r²SCAN with HSE06 band edges predicts that a vacant O site in orthorhombic SrSnO3 (space group #62) (Wyckoff 4c, x = 0.49, y = 0.25, z = 0.57) (remark: further charges may be stable) has a ZPL energy for hole capture by the +1 charge state of 2.51 eV, a mean phonon energy E_ph for capture of a hole by the +1 charge state of 47 meV and an E_em (radiative h⁺ capture, initial charge +1) of 1.50 eV.
r²SCAN+rVV10 gives C12H8N2O6U (space group #9) a C44 of 6.9 GPa, a C55 of 11.4 GPa, a C66 of 4.9 GPa, a C15 of -6.5 GPa, a C25 of 1.6 GPa and a C35 of -9.8 GPa.
r²SCAN+U predicts that CaFe2O2(AsO4)2 (space group #12) has an energy above the ground-state hull of 156 meV atom⁻¹ and a mass density of 4.18 g/cm3.
r²SCAN gives Sr7Os4O19 (space group #12) a F_vib(50 K) of 58 meV atom⁻¹, a F_vib(100 K) of 55 meV atom⁻¹, a F_vib(200 K) of 43 meV atom⁻¹, a F_vib(298 K) of 22 meV atom⁻¹, a F_vib(600 K) of -79 meV atom⁻¹ and a F_vib(1000 K) of -269 meV atom⁻¹.
HSE gives BaPb2SnTe4 (space group P2/m) (remark: doubtful) a directionally averaged hole effective mass (harmonic mean) of 0.129 m_e.
r²SCAN+rVV10 predicts that C7H10N2O2 (space group P-1) has a closest C–H contact distance of 1.09 Å, a closest C–N contact distance of 1.16 Å, a closest C–O contact distance of 1.22 Å and a closest C–C contact distance of 1.39 Å.
r²SCAN gives 51R-SiC (calculated at 300 K) a 50% thermal conductivity accumulation frequency of 161 cm^-1 and a 90% thermal conductivity accumulation frequency of 346 cm^-1.
r²SCAN gives L12 NbIr3 a ΔH_f of -0.68 eV per atom.
r²SCAN+rVV10 gives Fm-3m Cu(111) on F-43m BAs(111)B a minimum interfacial distance of 1.89 Å and an interface dipole (ID) of -0.318 eV.
vdW-DF-cx gives B2 HfRu a ΔH_f of -0.79 eV per atom. Measurements on HfRu (Pm-3m) find a formation enthalpy of -184 kJ/mol (by calorimetry).
r²SCAN predicts that ScZn12 (space group #139) has a TCR at room temperature of 0.35 % per K, an electrical resistivity at 77 K of 2.0 uOhm cm, an electrical resistivity ρ at room temperature of a 8 nm wire oriented along the most favourable of the three axes of 16 uOhm cm, an electronic mean free path λ at room temperature weighted by contribution to the current of 15 nm, a τ_Drude (300 K) of 14 fs and a κ_e (Wiedemann–Franz, 300 K) of 69 W/m-K.
MACE-MPA-0 (machine-learned potential) gives the stannite Cu2FeSnS4 (1 0 0) surface (5.4 Å thick layer) (remark: not the ground state) an E_surf of 0.58 J/m².
r²SCAN predicts that the La2MgCu2 (1 0 0) surface (space group #127) (top layer Cu, then La) has a work function φ of 3.27 eV.
r²SCAN gives Zr3SnO (space group #63) an ε″ (interband, 3 eV) of 12 and an ε″ (interband, 5 eV) of 7.3.
r²SCAN predicts that GdPd2Al3 (space group P6/mmm) has an unscreened plasma frequency of 4.86 eV, a r.m.s. Fermi speed of 6.35 ×10⁵ m/s, a ρ_0 × λ of 14.5 ×10⁻¹⁶ Ω m², a min. plasma freq. of 4.76 eV, a maximum plasma frequency of 5.05 eV and a resistivity scaling figure of merit ρλ for the best axis of 14.1 ×10⁻¹⁶ Ω m².
PET-OMat-S (machine-learned potential) gives Mo5Ni2 (space group #12) (remark: without LO-TO splitting) a top zone-centre optical mode of 243 cm^-1.